Computed values

RbSn2Br5 (I4/mcm) was studied in HSE06, where its calculated Eg (direct) equals 3.33 eV. Experimentally, RbSn2Br5 (I4/mcm) has an optical gap of 3.2 eV (powder, optical spectroscopy). Within r2SCAN, FeRh4CuAl2 (P4/mmm) is found to have a magnetic moment at the Fe site of 3.44 μ_B and a magnetic moment at the Rh site of 0.40 μ_B. Within r²SCAN+rVV10 shifted to the HSE06 gap, C9H14BrNO (Cc) is found to have a threshold energy for direct absorption of 1 per micrometer of 4.70 eV, a calculated absorption onset energy minus bandgap of 0.06 eV, a threshold energy for direct absorption of 10 per micrometer of 4.73 eV, a direct contribution to the absorption coefficient at 589 nm of 0.00 per μm and a theoretical maximum power conversion efficiency of a 0.5 μm thick solar cell from direct absorption of 0.0 %. Mn3Ge (Fm-3m) was studied in HISS, where its lowest zone-center optical phonon frequency (negative if imaginary) equals 128.3 cm⁻¹.